Simulation summary

We ran r2SCAN+rVV10 on Ag2Fr2SSe [P21/m] and found that its energy above hull is 26 meV/atom, its density is 5.24 g/cm³ and its formation energy with spin-orbit coupling is -0.735 eV/atom.
When AgCdCuSe4Sn [I-4] is calculated with r2SCAN+rVV10, the elastic constant (C11) is 68.3 GPa, the elastic constant (C12) is 50.8 GPa, the elastic constant (C13) is 51.7 GPa, the elastic constant (C33) is 76.1 GPa, the elastic constant (C44) is 21.3 GPa and the elastic constant (C66) is 25.2 GPa.
We ran DFT (r2SCAN) on CoNiSi [Pnma] (remark: the magnetic order is undecided) and found that its largest atomic moment is 1.20 μB, its magnetisation is 0.00 T, its size of the spin polarisation at Fermi level is 0.00 % and its lead of parallel spins over the best other order is -2 meV per magnetic atom.
We ran r2SCAN+rVV10 with HSE06 band edges on the point defect Cl_i in tetragonal BiClO [P4/nmm] and found that its zero phonon line (electron capture at charge 0) is 1.96 eV, its relaxation energy (electron capture at charge 0) is 1.09 eV, its mean phonon energy (electron capture at charge 0) is 32 meV, its lower bound on the Huang Rhys factor (electron capture at charge 0) is 33.9, its classical barrier to nonradiative capture (electron capture at charge 0) is 0.17 eV and its emission peak if radiative (electron capture at charge 0) is 0.87 eV.
We ran SevenNet-l3i5 (machine-learned potential) on Ba3Ge3Pb2SbSr3 [C2] (-2% (010) biaxial strain) and found that its volume is 35.2 Å³ per atom.
When La5InAl4 [P4/mmm] is calculated with DFT (r2SCAN), the states at the Fermi level is 0.30 per eV per atom.
When Mg3ZnGa2 [Cmmm] is calculated with DFT (r2SCAN), the unscreened plasma energy of free electrons is 9.03 eV, the least unscreened plasma energy over polarisations is 8.92 eV, the lowest plasmon is 12.89 eV, the plasmonic quality −ε1/ε2 at 633 nm is 1.0, the sunlight absorbed by an opaque piece is 17 % and the daylight through a 10 nm film is 17 %.
When Fe3InS2Sn [R-3m] is calculated with DFT (r2SCAN), the colour CIELAB (L*) is 71, the colour CIELAB (a*) is 3, the colour CIELAB (b*) is 2 and the colour CIELAB (C*) is 3.
When Li4SSe [P4/mmm] is calculated with MS2, the volume is 16.4 Å³ per atom.
When C14H15O22S4Sc3 [P-1] is calculated with r2SCAN+rVV10, the exfoliation energy is 25.1 meV/Å², the exfoliation energy is 38 meV/atom, the exfoliation energy without relaxing the layer is 38.4 meV/Å² and the layer ionisation energy is 8.01 eV.
We ran DFT (r2SCAN) on the AgO_x-layered amorphous SiO2/largely crystalline HfO2 stack (remark: a learned potential made the glass) and found that its threshold shift is -0.943 V, its added thickness is 1.907 Å and its energy per cation from its crystalline oxide is -0.014 eV.
When Pt2GeO6 [Pnnm] (temperature: 300) is calculated with Boltzmann equation in PET-MAD, on a structure that the potential relaxed and DFT didn't, the share of the lattice thermal conductivity that is tunnelling between modes at 300 K by the Boltzmann equation in a learned potential is 1.18 %, the share of the heat-carrying phonons' scattering that is by four-phonon collisions at 300 K by the Boltzmann equation in a learned potential is 8.5 %, the free path beyond which half of the heat is carried at 300 K by the Boltzmann equation in a learned potential is 57.3 nm, the lattice thermal conductivity along a at 300 K by the Boltzmann equation in a learned potential is 22.45 W/(m K), the lattice thermal conductivity along b at 300 K by the Boltzmann equation in a learned potential is 27.10 W/(m K) and the lattice thermal conductivity along c at 300 K by the Boltzmann equation in a learned potential is 28.84 W/(m K).
We ran DFT (r2SCAN) on the point defect C_i in LaPd2Pt3 [P6/mmm] and found that its binding energy of one added C atom is -2.21 eV, its volume that one added C atom takes up is 17.5 Å³ and its change of the cell's net moment with one C atom added is 0.00 μB.
When PbSSeSr [R3m] (in the SrCaSSe lattice) is calculated with LDA+U, the calculated band gap is 1.40 eV.
We ran r2SCAN+rVV10 on C12H9Cl2N5OZn2 [C2/c] and found that its mean Bader charge (Zn) is 1.25 e, its mean Bader charge (C) is 0.36 e, its mean Bader charge (O) is -1.30 e, its mean Bader charge (N) is -1.13 e, its mean Bader charge (H) is 0.17 e and its mean Bader charge (Cl) is -0.68 e.
When skutterudite RhSb3 is calculated with DFT (PBE), the energy of formation is -0.38 eV per atom. As measured, it has a formation enthalpy of -135.2 kJ/mol (powder, high-temperature direct synthesis calorimetry).